compound & symmetry & method & average volume per atom [Å3/atom] & measured \\
\hline
PdS & P4$_2$/mmc, #131 & r2SCAN meta-GGA & 18.9 & PdS (P42/m): volume = 17.08 Å³/atom (diffraction) \\